Computed values

According to DFT (r2SCAN), BaPbTc₂O₆ (space group No. 26) has a volume per atom of 13 A^3/atom.
At the GW (G0W0@PBE) level, ZrGeSi₂O₈ (space group No. 12) shows a theoretical band gap Eg of 5.0 eV.
At the DFT (r2SCAN) level, manganese metagermanate (space group No. 221) shows a ρ of 5.81 g/cc, an energy relative to competing phases of 362 meV/atom and a cohesive energy (E_coh) of 4.66 eV/atom. When MnGeO3 (orthopyroxene, Pbca) is measured, the density is 4.777 g/cm³ (calculated from lattice constants, X-ray diffraction).
According to r2SCAN+rVV10, cerium diphosphide (space group No. 14) (remark: the magnetic order is undecided) has a magnetization M of 0.3 μ_B/atom.
At the DFT (PBE) level, rutile vanadium(IV) oxide (space group No. 136) shows a volume per atom of 10 A^3/atom. As measured, it has a volume of 9.77 Å³/atom (diffraction).
According to PBE+D3(BJ), a two-dimensional structure of WMo₂S₆ (space group No. 8) (1 layer) has an energy of cleavage of 0.5 J/m^2.
At the PET-OMat-S (machine-learned potential) level, O3-NaScO₂ (+1% biaxial strain in the (0001) plane) shows a volume per atom of 12 A^3/atom. Measurements on unstrained NaScO2 (R-3m) find a volume of 11.77 Å³/atom (diffraction).
At the DFT (r2SCAN) level, barium metatitanate (space group No. 160) shows a volume per atom of 27 A^3/atom. Experimentally, BaTiO3 (Pm-3m) has a volume of 13.61 Å³/atom (diffraction).
According to DFT (PBE), B2 PdCu (space group Pm-3m) (-1.5% biaxial strain in the (110) plane) has an average Fermi velocity of 3.824 10⁵ m/s and an elastic strain energy of 6.624 meV/atom.
According to MACE-MPA-0 (machine-learned potential), SnHfO₄ (space group No. 65) has a volume per atom of 13 A^3/atom.
At the r2SCAN+rVV10 level, HfZrSiI2 (space group P3m1) shows a photon-energy span of the optically clear window above the lowest-lying plasmon mode of 0.00 eV, a width of the energy window where the principal components of Re ε differ in sign of 1.16 eV, a chroma C* of 6, a lightness in CIE L*a*b* colour space of 58, a CIE a* of -6 and a color coordinate b* of 0.00.
At the DFT (r2SCAN) level, Sc₂Te₄O₁₁ (space group No. 15) shows a ρ of 5.65 g/cc, an energy relative to competing phases of 24 meV/atom and a cohesive energy (E_coh) of 4.74 eV/atom.